First-principles data

1. Nb10Ge7 (space group P-31m): r²SCAN CIELAB lightness L* 77, redness (a*) 1, b* coordinate in CIELAB colour space 3, chroma C* 4
2. Pd<sub>2</sub>ScCa (space group P4/mmm, no. 123): r²SCAN Ca 3d PDOS at E<sub>F</sub> (states/eV/Ca atom) 0.40, Sc 3d PDOS at E<sub>F</sub> (states/eV/Sc atom) 0.75, Pd 4d PDOS at E<sub>F</sub> (states/eV/Pd atom) 0.13
3. LiBa4Ga5Se12 (space group P-421c): r2SCANh a 13.702 Å, c lattice constant 6.551 Å [experiment: a = 13.591, c = 6.515 Å (93 K, diffraction)]
4. PbMgSnSe3 (space group Imm2): MACE-MPA-0 (machine-learned potential) softest optical mode frequency at q = 0 (negative if unstable) -63.34 cm⁻¹
5. Pa<sub>2</sub>CrTlO<sub>8</sub> (space group Cmmm, no. 65): r²SCAN Cr-site μ<sub>spin</sub> magnitude (incl. SOC) 2.44 Bohr magnetons
6. AlKSbH (space group R3m, no. 160): WC mean atomic volume 26 Å3/atom
7. NbSiSb (space group P4/nmm, no. 129): PET-OMat-S (machine-learned potential) mean atomic volume 19 Å3/atom
8. V<sub>7</sub>O<sub>13</sub> (space group P1, no. 1): r2SCAN+U shifted to the HSE06 gap refractive index n (λ → ∞) 3.17, ε<sub>∞</sub> 10.1, 589 nm refractive index 3.03, birefringence Δn at long wavelengths 0.289, refractive-index anisotropy at 589 nm 0.308, E<sub>onset</sub> (direct absorption, α = 1/μm) 1.26 eV
9. HfW3N2 (space group P4mm), C substituting for N (next to 4 Hf and 2 W), 1 in 8: vdW-DF (remark: doubtful: it includes the strain energy of another functional's geometry) energy of substitution 1.8 eV
10. ScAgSrSe<sub>3</sub> (space group Pnma, no. 62), scandium monovacancy, under the most favorable growth conditions for the defect: r2SCAN with HSE06 band edges formation energy for E<sub>F</sub> in the middle of the band gap 0.29 eV
11. AlRbF<sub>4</sub> (space group Pmmn, no. 59): r²SCAN vibrational free energy at 50 K 56 meV/atom, vibrational free energy at 100 K 53 meV/atom, vibrational free energy at 200 K 40 meV/atom, vibrational free energy at 298 K 19 meV/atom, vibrational free energy at 600 K -84 meV/atom, vibrational free energy at 1000 K -277 meV/atom
12. ordered Sn<sub>0.5</sub>Si<sub>0.5</sub>O<sub>2</sub> (space group Pmmm, no. 47): rigid-ion Morse (force field) mean atomic volume 10 Å3/atom